First-principles data

formula & symmetry & case & measured & method & remark & result \\
\hline
ScMn$_{2}$CP & Cmcm, no. 63 & - & - & r2SCAN meta-GGA & - & calculated energy band gap 0.0 eV \\
Tb$_{2}$OS$_{2}$ & P2$_{1}$/c, no. 14 & - & - & r2SCAN meta-GGA & - & vibrational free energy at 50 K 42 meV per atom; vibrational free energy at 100 K 39 meV per atom; vibrational free energy at 200 K 23 meV per atom; vibrational free energy at 298 K -2 meV per atom; vibrational free energy at 600 K -119 meV per atom; vibrational free energy at 1000 K -334 meV per atom \\
Al$_{2}$GeSe & I$\bar{4}$2d, no. 122 & - & - & HSE06 hybrid DFT & - & calculated energy band gap 1.8 eV \\
AgAuIn$_{2}$O$_{4}$ & P$\bar{6}$m2, no. 187 & silver-on-indium antisite defect (Ag$_{\mathrm{In}}$) & - & r2SCAN with HSE06 band edges & further charges may be stable & no. of unpaired e⁻ (charge 0) 2; no. of unpaired e⁻ (charge -1) 1 \\
La$_{2}$HfO$_{5}$ & Cmcm, no. 63 & - & - & r2SCAN meta-GGA & - & c-axis hole mass m$_{h}$,c 1.7 m0; effective hole mass parallel to a 3.3 m0; hole effective mass along the b axis 4.8 m0 \\
Mg3ZnS4 & P-43m & - & - & HSE06 hybrid DFT & - & calculated smallest direct gap 4.10 eV; calculated fundamental gap including spin–orbit effects 4.07 eV \\
V$_{6}$CoPd & Pm$\bar{3}$, no. 200 & - & - & r2SCAN meta-GGA & - & K$_{0}$ 211 GPa \\
Hg4TeSeS2 & I-42m & - & - & r2SCAN+rVV10 & - & Bader partial charge averaged over Hg sites 0.44 e; Bader partial charge averaged over Te sites -0.14 e; Bader partial charge averaged over Se sites -0.44 e; Bader partial charge averaged over S sites -0.59 e \\
Bi2Al4O9 & Pbam & interstitial Al, in the growth that favours it most & - & r2SCAN with HSE06 band edges & further charges may be stable & defect formation energy at the valence band maximum (q = +3) -2.63 eV; defect formation energy at the valence band maximum (q = +2) 0.11 eV; defect formation energy at the valence band maximum (q = +1) 2.96 eV \\
RuNF2 & P21/c & - & - & r2SCAN+rVV10 & - & V/N 12 Å³ per atom \\
Ag2MgCoF6 & P21/c & - & - & r2SCAN+U & - & V$_{zz}$(Ag) -2.99 ×10²¹ V/m²; EFG asymmetry (Ag) 0.14; V$_{zz}$(Mg) 0.085 ×10²¹ V/m²; EFG asymmetry (Mg) 0.53; abs(C$_{Q}$) for Mg 0.408 MHz; maximum magnesium nuclear quadrupole resonance (NQR) frequency 0.117 MHz \\
La$_{2}$Ni$_{3}$Rh & R$\bar{3}$m, no. 166 & - & - & r2SCAN meta-GGA & - & La 5d orbital occupancy per atom 2.5; occupied La 5d band center relative to the Fermi level -2.80 eV; La 4f orbital occupancy per atom 0.3; occupied La 4f band center relative to the Fermi level -1.96 eV; Ni 3d orbital occupancy per atom 8.8; occupied Ni 3d band center relative to the Fermi level -1.81 eV \\
tetragonal lithium manganese(III) oxide & - & - & LiMnO2 (Pmmn): ordered moment = 3.69 μB (for Mn, at 11 K, by neutron diffraction, on a powder) & r2SCAN+U & - & largest on-site spin moment (sphere-integrated) 3.30 Bohr magnetons; mean spin splitting ⟨ΔE$_{s}$⟩ of the filled bands (topmost 1 eV) 0.079 eV; splitting between spin-up and spin-down bands averaged over the bottom 1 eV of empty states 0.012 eV \\
NbGe2 & P6222 & - & - & HSE06 hybrid DFT & - & min. optical phonon freq. at Γ (imag. as negative) 99.58 cm-1 \\
Cs$_{2}$La$_{2}$PaS$_{6}$ & C2/m, no. 12 & - & - & r2SCAN+rVV10 & - & average volume of cesium atoms by Bader partitioning 38.8 Å^3; average volume of lanthanum atoms by Bader partitioning 21.6 Å^3; average volume of protactinium atoms by Bader partitioning 20.5 Å^3; average volume of sulfur atoms by Bader partitioning 35.2 Å^3 \\
Hf$_{2}$ON$_{2}$ & P1, no. 1 & - & - & r2SCAN meta-GGA & - & r2SCAN band gap without spin-orbit coupling 1.42 eV \\